{"formula": "Ba1 Cu4 O4", "sg": "P4/nbm", "case": "point defect Rb_Ba, 1 in 4", "xc": "r2SCAN", "density of states within about 0.4 eV of the Fermi energy [states/eV per atom]": 0.581, "spin polarization near EF [%]": -58.81, "net μ_spin per cell [Bohr magnetons]": 8.999, "maximum spin magnetic moment on a single atom [Bohr magnetons]": 0.379}
{"formula": "B4 N4 Zn1", "sg": "P-3m1", "xc": "r²SCAN+rVV10", "bulk modulus B0 [GPa]": 124}
{"formula": "Cs1 O8 Sb2 Ta1", "sg": "C2/m", "case": "on the lattice of CsTaAs2O8", "xc": "HSE06", "theoretical bandgap [eV]": 4.44}
{"formula": "Ir3 Mg4 Zn1", "sg": "I4/mmm", "xc": "r2SCAN", "L*": 84, "a*": 0.00, "color parameter b*": 9, "chroma C*": 9}
{"formula": "filled skutterudite PrOs4As12", "xc": "r2SCAN", "5d-projected electron count per Pr site in the occupied bands": 2.1, "5d-projected electron count per Os site in the occupied bands": 7.1, "occupied Os 5d band center relative to the Fermi level [eV]": -2.14, "4s-projected electron count per As site in the occupied bands": 1.6, "occupied As 4s band center relative to the Fermi level [eV]": -10.76, "4p-projected electron count per As site in the occupied bands": 3.3}
{"formula": "Ca3 La2 Si4", "sg": "P21/c", "case": "(100) slab, top layer Si, then La", "xc": "r2SCAN", "perpendicular relaxation of the outermost silicon atoms away from the slab's central plane [Å]": -0.26}
{"formula": "α-Bi2SeO5", "xc": "r²SCAN+D3(BJ)", "mean atomic volume [Å³ per atom]": 15.8, "lab value": "volume = 15.91 Å³/atom (293 K, diffraction)"}
{"formula": "ordered CaZr0.25Ti0.75GeO5", "sg": "P-1", "xc": "r2SCAN", "mean atomic volume [Å³ per atom]": 12.3}
{"formula": "ZnInON", "sg": "Pmc21", "xc": "r2SCAN", "high-frequency edge of the phonon DOS [cm-1]": 678, "frequency of the highest longitudinal optical (LO) mode at the Γ point [cm-1]": 668, "mean phonon frequency [cm-1]": 315, "Debye temperature from the mean phonon frequency [K]": 605, "maximum phonon gap width Δω_max [cm-1]": 15, "ZPE [meV/atom]": 58.7}
{"formula": "Si1 Zn2 Zr1", "sg": "P4/mmm", "xc": "r2SCAN", "unscreened Drude plasma energy [eV]": 5.98, "lowest unscreened intraband plasma energy over electric-field directions [eV]": 5.35, "lowest plasmon energy ħω_pl [eV]": 16.17, "solar-weighted absorptance of an optically thick sample [%]": 43, "VLT (10 nm film) [%]": 22, "width of the photon-energy range with hyperbolic dispersion [eV]": 0.00}
{"formula": "Co1 La1 Rh1 Sn2", "sg": "P4/nmm", "xc": "r2SCAN", "remark": "metallic, and in good metals electrons carry most of the heat", "ratio of bulk modulus to shear modulus": 2.30, "P-wave velocity VP [km s⁻¹]": 4.24, "transverse sound velocity [km s⁻¹]": 2.22, "mean sound velocity vm [km s⁻¹]": 2.49, "Debye temperature [K]": 268, "theoretical minimum κL [W/m·K]": 0.63}
{"formula": "Ge1 Se2", "sg": "Ibam", "xc": "HSE06", "theoretical bandgap [eV]": 1.79, "lab value": "Ge1 Se2 (amorphous): optical gap = 2.24 eV (298 K, approximate)"}
{"formula": "Cu5 Ga1 Sc6", "sg": "Cmmm", "xc": "r2SCAN", "mean atomic volume [Å³ per atom]": 17.3}
{"formula": "Co2MoAl", "sg": "P4/mmm", "xc": "r2SCAN", "bulk modulus B0 [GPa]": 170}
{"formula": "Mo1 O2", "sg": "Pnma", "xc": "r2SCAN", "mean atomic volume [Å³ per atom]": 10.8, "lab value": "Mo1 O2 (P21/c): volume = 10.83 Å³/atom (diffraction)"}
{"formula": "ordered PdTe1.5S0.5", "sg": "P-3m1", "xc": "r²SCAN+rVV10", "heat of formation [eV/atom]": -0.27}